Simulation summary

When SrIn3 [Pmmn] is calculated with DFT-r2SCAN, the N_4d(EF) of Sr in states/(eV·Sr atom) is 0.36, the N_5s(EF) of In in states/(eV·In atom) is 0.069 and the N_5p(EF) of In in states/(eV·In atom) is 0.28. When Nb1 V4 W1 [F-43m, No. 216] is calculated with DFT-r2SCAN, the EFG Vzz (Nb) is 0.00 ×10²¹ V/m², the EFG Vzz (V) is 3.02 ×10²¹ V/m², the η of the EFG at V is 0.00, the absolute value of eQV_zz/h at the vanadium nucleus is 3.79 MHz, the highest zero-field quadrupole resonance frequency of the V nuclei is 0.813 MHz and the EFG Vzz (W) is 0.00 ×10²¹ V/m². We ran r²SCAN with HSE06 band edges on chlorine at the oxygen position (ClO) in calcite-type magnesium carbonate and found that its zero-phonon line (ZPL) for hole capture at q = 0 is 4.53 eV, its relaxation energy E_rel (hole capture, initial charge 0) is 2.21 eV, its average phonon energy for hole capture in charge state 0 is 88 meV, its lower-bound Huang-Rhys factor for capture of a hole by the defect with charge 0 is 25.1, its classical barrier for nonradiative hole capture in charge state 0 is 0.61 eV and its photoluminescence peak energy for radiative recombination of a valence-band hole with the defect in charge state 0 is 2.32 eV. We ran PET-OMat-S+D3(BJ) (machine-learned potential) on As1 Ge1 Se1 [Pnna, No. 52] and found that its lowest optical-branch frequency at the BZ center (negative for an imaginary mode) is 28.33 cm^-1. We ran DFT-r2SCAN on Au2 Bi1 Zn1 [P21/m, No. 11] and found that its g(EF) is 0.33 per eV per atom. When Al1 Mg2 Ni2 [C2/c, No. 15] is calculated with DFT-r2SCAN, the unscreened free-carrier plasma energy ħω_p is 3.94 eV, the lowest principal unscreened plasma frequency is 3.17 eV, the lowest plasmon energy is 14.08 eV, the quasi-static Q_LSPR (−ε1/ε2) at 633 nm is 0.42, the absorptance averaged over the solar spectrum in the opaque limit is 35 % and the T_vis of a 10 nm film is 26 %. We ran DFT-r2SCAN on AgMgAsO4 [I-4] and found that its mh* (ab plane) is 9.4 m_e and its m*h,∥c is 8.8 m_e. We ran DFT-PBEsol on C15 NbCr2 (uniaxial [110] strain of +2%) and found that its average volume per atom is 13.6 A^3/atom. When unstrained NbCr2 (Fd-3m) is measured, the volume is 14.13 Å³/atom (diffraction). We ran DFT-PBEsol on Hg1 S2 Zn1 [P3m1, No. 156] (at 2 GPa) and found that its average volume per atom is 21.6 A^3/atom. When AgC3O4N [Pbca] is calculated with DFT-r2SCAN, the energy above the convex hull is 613 meV atom⁻¹, the cohesive energy (E_coh) is 4.95 eV/atom and the crystal density is 3.63 g/cm^3. When Co1 Mn1 Sn1 [Cmcm, No. 63] is calculated with DFT-r2SCAN, the shear modulus μ is 58 GPa and the Young's modulus E is 146 GPa. We ran DFT-r2SCAN on Al3 As4 Ga1 [P-43m, No. 215] and found that its As 4p electron count per atom (filled states) is 3.8 and its occupied As 4p band center relative to the valence band maximum is -2.60 eV.